{"formula": "C9H10NO9Sm", "sg": "P-1", "xc": "r²SCAN+rVV10", "V/N [Å^3/atom]": 10.1}
{"formula": "LiSc2BiO6", "sg": "R3", "case": "(0001) in-plane biaxial strain of -0.75%", "xc": "PET-OMAD-S (machine-learned potential)", "V/N [Å^3/atom]": 11.8}
{"formula": "Fr2AsOF5", "sg": "I4mm", "xc": "r2SCAN", "V/N [Å^3/atom]": 21.9}
{"formula": "Au3PdSn3", "sg": "R-3", "xc": "HSE06", "V/N [Å^3/atom]": 22.7}
{"formula": "MgNiO2", "sg": "R-3m", "xc": "r²SCAN+U", "V/N [Å^3/atom]": 9.2}
{"formula": "K2CdSnS4", "sg": "I-4", "case": "at 0.5 GPa", "xc": "PET-OMat-S+D3(BJ) (machine-learned potential)", "V/N [Å^3/atom]": 27.4}
{"formula": "NiSn", "sg": "P6/mmm", "xc": "HSE06", "V/N [Å^3/atom]": 16.9, "measured": "NiSn (P63/mmc): volume = 18.18 Å³/atom (diffraction)"}
{"formula": "CaBi2O6", "sg": "P-31m", "case": "(0001) in-plane biaxial strain of +0.5%", "xc": "BLYP+D3(BJ)", "remark": "doubtful: it relaxed to a cell whose proportions differ from the given one's by over 8%", "V/N [Å^3/atom]": 15.4}
{"formula": "CaGeWO6", "sg": "P-31c", "xc": "r2SCAN", "V/N [Å^3/atom]": 12.3}
{"formula": "Mg4CuAg3Sb4", "sg": "P-43m", "xc": "PET-OMAD-S (machine-learned potential)", "V/N [Å^3/atom]": 21.8}
{"formula": "Sc2In2AlN5", "sg": "R3m", "xc": "r²SCAN+D3(BJ)", "V/N [Å^3/atom]": 11.1}
{"formula": "ZrTiCo2", "sg": "Fm-3m", "xc": "PBEsol", "V/N [Å^3/atom]": 14.1}
{"formula": "CrRu3", "sg": "Pm-3m", "xc": "HSE06", "V/N [Å^3/atom]": 12.8}
{"formula": "HfTi3O8", "sg": "Immm", "case": "+0.8% uniaxial strain along [100]", "xc": "HSE06", "V/N [Å^3/atom]": 10.9}
{"formula": "Sc2IrAl3", "sg": "P63/mmc", "xc": "r2SCAN", "V/N [Å^3/atom]": 17.0}
{"formula": "Hf2Ta3VC6", "sg": "P-3m1", "xc": "SevenNet-l3i5 (machine-learned potential)", "V/N [Å^3/atom]": 11.3}
{"formula": "CrSbTe4", "sg": "C2/m", "xc": "r²SCAN+rVV10", "V/N [Å^3/atom]": 28.9}
{"formula": "RbNp2SbS8", "sg": "Cm", "xc": "r²SCAN+rVV10", "V/N [Å^3/atom]": 25.5}
{"formula": "Hf4InC2Sb", "sg": "P-6m2", "xc": "SevenNet-l3i5 (machine-learned potential)", "V/N [Å^3/atom]": 17.8}
{"formula": "Mn7Fe16O32", "sg": "P-1", "xc": "HSE06", "V/N [Å^3/atom]": 11.0}
{"formula": "KGaTe2", "sg": "I-42d", "xc": "PBEsol", "V/N [Å^3/atom]": 35.2}
{"formula": "Ti2VAl2", "sg": "Amm2", "xc": "r2SCAN", "V/N [Å^3/atom]": 15.4}
{"formula": "Mo3WO12", "sg": "Cm", "case": "(001) in-plane biaxial strain of +2.4%", "xc": "PBEsol", "V/N [Å^3/atom]": 14.2}
{"formula": "LaPdIn4", "sg": "Cmcm", "xc": "r2SCAN", "V/N [Å^3/atom]": 24.1}